Simulation summary

With r2SCAN+rVV10, we obtain for P4/nmm LaSF(001) on Fd-3m Si(100) a work of separation of 1.02 J/m², a shortest distance across of 2.29 Å and an interface dipole of -0.514 eV.

With HSE06 + SOC, we obtain for B₄Y [No. 127] a undoped Seebeck coefficient (a, 300 K) of -4 μV/K, a undoped Seebeck coefficient (a, 600 K) of -8 μV/K, a undoped Seebeck coefficient (a, 900 K) of -13 μV/K, a undoped Seebeck coefficient (c, 300 K) of 8 μV/K, a undoped Seebeck coefficient (c, 600 K) of 14 μV/K and a undoped Seebeck coefficient (c, 900 K) of 17 μV/K.

Calculations on KO₈S₂V [No. 148] with r2SCAN + SOC yield a spin magnetisation of 0.15 T.

Calculations on Gd₂O₇PbZr [No. 74] with DFT (r2SCAN) yield a volume of 13.8 Å³ per atom.

Calculations on AuPb₄Pt₂ [No. 166] with DFT (r2SCAN) yield a density of 13.63 g/cm³, an energy above competing phases of -7 meV/atom, a cohesive energy of 3.95 eV/atom and a states at Fermi level of 0.38 per eV per atom.

Calculations on C₁₆H₁₂I₂MnN₈ [No. 15] with r2SCAN + SOC yield a magnetic anisotropy constant of 0.078 MJ/m³, a magnetic anisotropy energy of 0.23 meV per magnetic atom and a spin magnetisation of 0.12 T.

Calculations on ordered MnTe₁.₅Se₀.₅ [No. 6] with r2SCAN+rVV10 yield a resistivity times mean free path along worst axis of 26.2 ×10⁻¹⁶ Ω m² and a spin polarisation of current of 63 %.

Calculations on a dilute W impurity in ordered Sn₀.₇₅Ge₀.₂₅ [No. 115] with DFT (r2SCAN) (remark: it replaces Sn; with a chemical potential of 0.0 eV for the replaced atom) yield a heat of solution from its element of 3.51 eV.

Calculations on corundum-type Mg₄O₉Ta₂ (biaxial ε∥ = -0.75%, (0001) plane) with hybrid DFT (HSE06) yield a lattice constant a of 5.115 Å, a lattice constant c of 14.09 Å, a density of 6.274 g/cm³, a mean distance to the nearest neighbour of 1.957 Å, a shortest distance from Ta to its first shell of neighbours of 1.895 Å and a longest distance from Ta to its first shell of neighbours of 2.109 Å. Measurements on unstrained Mg4O9Ta2 (P-3c1) find a = 5.165, c = 14.046 Å (diffraction).

Calculations on the Ga₂Te₅(121)/SrN₆(001) heterointerface with r2SCAN+rVV10 with HSE06 band edges yield a valence offset (film less substrate) of 2.65 eV and a conduction offset (film less substrate) of -0.769 eV.

With DFT (r2SCAN), we obtain for chlorosodalite (Al₃ClNa₄O₁₂Si₃) a mean on site force constant (Na) of 49 N/m, a mean on site force constant (Al) of 490 N/m, a mean on site force constant (Si) of 776 N/m, a mean on site force constant (O) of 348 N/m and a mean on site force constant (Cl) of 36 N/m.

With r2SCAN+rVV10 with HSE06 band edges, we obtain for a hydrogen vacancy (V_H) in C₇H₇LiO₄ [No. 14] (4e site (0.29, 0.58, 0.42)) a zero phonon line (electron capture at charge 0) of 2.53 eV and a relaxation energy (electron capture at charge 0) of 2.36 eV.

Calculations on Ga₃N₃OZn [No. 156] with hybrid DFT (HSE06) yield a calculated band gap of 2.73 eV.

Calculations on CoIrZn [No. 107] with DFT (r2SCAN) yield a mean Bader charge (Co) of 0.26 e, a mean Bader charge (Ir) of -0.62 e and a mean Bader charge (Zn) of 0.36 e.

Calculations on the phosphorus–vacancy complex (P_C–V_C) in 4H-CSi with hybrid DFT (HSE06) yield a metastable transition level above valence band (+1/0) of 2.28 eV, a metastable transition level below conduction band (+1/0) of 0.86 eV, a metastable transition level above valence band (0/-1) of 2.21 eV and a metastable transition level below conduction band (0/-1) of 0.93 eV.

With DFT (r2SCAN), we obtain for ceria (CeO2) [Fm-3m] a mean linear thermal expansion at 300 K of 10.7 ppm/K, a mean linear thermal expansion from 300 to 1000 K of 11.8 ppm/K, a fully quasi harmonic thermal expansion at 300 K of 11.4 ppm/K, a mean Gruneisen parameter at 300 K of 2.34, a thermal pressure at 300 K of 6.0 MPa/K and a zero point swelling of 0.68 % of volume. Experimentally, CeO2 (Fm-3m) has a linear thermal expansion coefficient of 12.06 10⁻⁶/K (fluorite, powder, 298 to 1473 K, high-temperature XRD).

Calculations on Au₂CoSc₈ [No. 12] with DFT (r2SCAN) yield a shear modulus of 40.3 GPa, a Young's modulus of 103 GPa, a Poisson ratio of 0.28, a density of 5.87 g/cm³, a hydrostatic bulk modulus of 76.2 GPa and a universal anisotropy index of 0.39.

With DFT (r2SCAN), we obtain for FrF3 [P212121] an electron density of states mass of 24 m_e, an effective density of conduction states at 300 K of 3e+21 per cm³, a distance to the next conduction band of 0.00 eV, a hole mass of 29 m_e, a hole density of states mass of 26 m_e and an effective density of valence states at 300 K of 3.4e+21 per cm³.

With r2SCAN+rVV10, we obtain for Ba₂InS₅Y [No. 36] (calculated at 600 K) a cubic forces at classical thermal displacements percent of harmonic of 29, a four phonon percent of heat carrying phonons scattering of 11 and a tunnelling percent of conductivity of 16.

Calculations on S₅SnTeW₂ [No. 8] with MS-PBEl (remark: doubtful: it includes the strain energy of another functional's geometry) yield an energy of formation of -0.29 eV per atom.

Calculations on conduction electrons in F₆InScSn [No. 156] with r2SCAN + SOC yield a Seebeck coefficient at 300 K (doping 1e+18 per cm³) of -502 μV/K, a Seebeck coefficient at 300 K (doping 1e+19 per cm³) of -308 μV/K, a Seebeck coefficient at 300 K (doping 1e+20 per cm³) of -148 μV/K and a Seebeck coefficient at 300 K (doping 1e+21 per cm³) of -86 μV/K.

Calculations on InMnO₃ [No. 185] with r2SCAN+U yield a shear modulus of 68.7 GPa, a Young's modulus of 183 GPa, a Poisson ratio of 0.33, a density of 6.24 g/cm³, a hydrostatic bulk modulus of 184 GPa and a universal anisotropy index of 0.76.

Calculations on Cu₂Pt [No. 141] with MS-PBEl yield a density of states within about 0.4 eV of the Fermi level of 0.532 states/eV per atom.

Calculations on Heusler AlTiZr₂ with DFT (r2SCAN) yield a states at the Fermi level per eV per atom of its element (Zr 4d) of 1.03, a states at the Fermi level per eV per atom of its element (Ti 3d) of 0.46 and a states at the Fermi level per eV per atom of its element (Al 3p) of 0.25.